Calculated properties

YTa3N6 (P21/m)
functional: HSE06 + SOC
intrinsic S at 600 K: -179 uV/K
intrinsic S at 900 K: -195 uV/K

Tl2CdSnTe4 (I-42m)
functional: r2SCAN and r2SCAN+rVV10
remark: signs depend on the cell's orientation
r41^el: 2.40 pm/V
r63^el: 2.64 pm/V

Ba5Nb4O15 (P-3m1)
functional: r2SCAN
average volume per atom: 14.4 Å3/atom
experiment: volume = 14.28 Å³/atom (298 K, diffraction)

amorphous Hf49La33Mg18 oxide
functional: r2SCAN+rVV10
remark: a learned potential made the glass
mass density (ρ): 7.478 g/cm³
E: 112.550 GPa
average coordination number of the cations: 6.205
average bond length: 2.229 angstrom
ΔE_form: -3.623 eV atom⁻¹

K₆Si₂O₇ (P2₁/c, No. 14), interstitial H atom
functional: DD-RSH-CAM
transition level ε(+/−) measured from the VBM: 5.39 eV
transition level ε(+/−) measured down from the CBM: 2.54 eV

Y₆Co₂Al (Immm, No. 71)
functional: r2SCAN
B0: 53 GPa

B2 HoRh
functional: r2SCAN
stiffness coefficient c11: 175 GPa
stiffness coefficient c12: 99.2 GPa
stiffness coefficient c44: 39.4 GPa

a-Ta₀.₅₉Al₀.₁₈Zr₀.₁₈Si₀.₀₅O₂.₂₁
functional: r2SCAN+rVV10
remark: a learned potential made the glass
mass density (ρ): 6.45 g/cm³

Ca₄Ag₂In (P6₃/mmc, No. 194)
functional: r2SCAN
N(EF): 0.68 per eV per atom

MgY₂O₄ (Cmce, No. 64)
functional: r2SCAN
ΔHf: -3.53 eV atom⁻¹

zero-dimensional perovskite tetracesium lead hexabromide
functional: r2SCAN+rVV10 shifted to the HSE06 gap
direct absorption edge (α = 1 μm⁻¹): 4.78 eV
calculated absorption onset relative to the band gap: 0.06 eV
direct absorption edge (α = 10 μm⁻¹): 4.92 eV
direct absorption coefficient at 589 nm: 0.00 per μm
limiting efficiency of a 0.5-micrometre-thick solar cell based on the direct absorption spectrum: 0.0 %

Ta₅GaSi₂ (I4/mcm, No. 140)
functional: r2SCAN
stiffness coefficient c11: 430 GPa
stiffness coefficient c12: 107 GPa
stiffness coefficient c13: 133 GPa
stiffness coefficient c33: 379 GPa
stiffness coefficient c44: 145 GPa
stiffness coefficient c66: 141 GPa

C₆H₂₀Cl₂N₄O₄S (C2/c, No. 15)
functional: HSE06
calculated Eg: 5.75 eV

PtNiZn₃(010) (C2/c, No. 15), 13.6 Å thick layer
functional: PBEsol
surface energy σ: 1.14 J/m2

Sc2GeSiO2 (P-4m2), spin-orbit: if heavy
functional: phonons alone in r2SCAN, at 300 K
intrinsic (phonon-limited) resistivity ρe-ph at T = 300 K (r²SCAN plus SOC correction, if any): 13.11 μΩ cm
electron MFP at 300 K (r²SCAN, incl. SOC correction if any): 11.5 nm

ScPtAl(112) (Pnma, No. 62)
functional: r2SCAN
surface energy σ: 1.66 J/m2

Y2Sc6O (Fm-3m)
functional: PBEsol
lowest optical phonon frequency at Γ (imaginary shown as negative): 96.18 1/cm

Mg₆Sc₆Zr₂Ti (Fmmm, No. 69)
functional: SevenNet-0 (machine-learned potential)
B0: 59 GPa

BaSrSn (Pnma)
functional: r2SCAN
Ba 5p electron count per atom (filled states): 6.0
band center ε_5p − E_VBM of occupied Ba states: -14.01 eV
Sn 5s electron count per atom (filled states): 1.7
band center ε_5s − E_VBM of occupied Sn states: -6.46 eV
Sn 5p electron count per atom (filled states): 4.4
band center ε_5p − E_VBM of occupied Sn states: -1.07 eV

ScFe₆Ge₆ (Cmcm, No. 63), 57Fe nuclear gamma resonance (NGR) spectrum
functional: r2SCAN
site-averaged ⁵⁷Fe isomer shift δIS referenced to bcc iron: 0.35 mm/s

HgCd2ZnSb4 (P21), temperature: 300
functional: derived from AMSET without the carriers' screening of phonons (r2SCAN's bands fitted to HSE06's, with spin-orbit coupling), and from the phonons' Boltzmann equation (r2SCAN)
maximum p-type thermoelectric figure of merit at 600 K (κL scaled from 300 K): 1.57

Y6AlS5 (C2/m)
functional: r2SCAN
Y 4d electron count per atom (filled states): 2.1
Al 3p electron count per atom (filled states): 2.5
occupied Al 3p band centre relative to EF: -1.30 eV
S 3p electron count per atom (filled states): 4.7
occupied S 3p band centre relative to EF: -5.24 eV

Si₂S₃O (C2, No. 5), under biaxial strain of +1% in the (010) plane
functional: PET-OMAD-S (machine-learned potential)
lowest optical phonon frequency at Γ (imaginary shown as negative): 98.34 1/cm

SrZn₂(AsO₄)₂ (P2₁/c, No. 14)
functional: r2SCAN
average volume per atom: 14.9 Å3/atom
experiment: volume = 14.89 Å³/atom (diffraction)

Cs₂UTe₃O₁₂ (R3̄m, No. 166)
functional: r2SCAN
μ0M: 0.045 T
degree of spin polarisation at the Fermi energy: 3 %

epsilon-FeO(OH) (Pmn21), at 600 K
functional: r2SCAN+U
phonon frequency at 50% of cumulative κ_lat (grain size 100 nm): 127 1/cm
phonon frequency at 90% of cumulative κ_lat (grain size 100 nm): 309 1/cm

Cu₂Zn (Cmmm, No. 65)
functional: r2SCAN
unscreened Drude plasma frequency ħω_p: 9.00 eV
minimum unscreened plasma energy over polarizations: 8.47 eV
ħω of the lowest plasmon: 11.18 eV
plasmonic quality factor −ε1/ε2 at 633 nm: 6.1
solar-weighted absorptance of an optically thick sample: 16 %
visible light transmittance of a 10 nm film: 54 %

Ti3ZnB4 (P-6m2)
functional: r2SCAN
Fermi speed: 4.86 10⁵ m/s
ωp (E ∥ a): 4.66 eV
plasma frequency along the b axis: 4.66 eV
plasma frequency ωp along c: 1.69 eV

Ba₂CaNpS₆ (P2₁/c, No. 14)
functional: r2SCAN+rVV10
absolute local spin moment on Np including SOC: 1.41 μB

scandium zirconate (Sc₄Zr₃O₁₂) (P1̄, No. 2)
functional: r2SCAN shifted to the HSE06 gap
n(589 nm) at 60° from c: 2.07
index of refraction at 27° to the b-axis for a wavelength of 589 nm: 2.10
n(589 nm) at 40° from c: 2.11

TlGa₂Cl₈ (C2/m, No. 12)
functional: r2SCAN+rVV10
electron effective mass m* parallel to the reciprocal axis a*: 3.8 m₀
c-axis electron effective mass: 19 m₀
electron effective mass along the b axis: 28 m₀

Sr₂Ag₂NpS₅ (C2/m, No. 12)
functional: r2SCAN
calculated Eg: 0.96 eV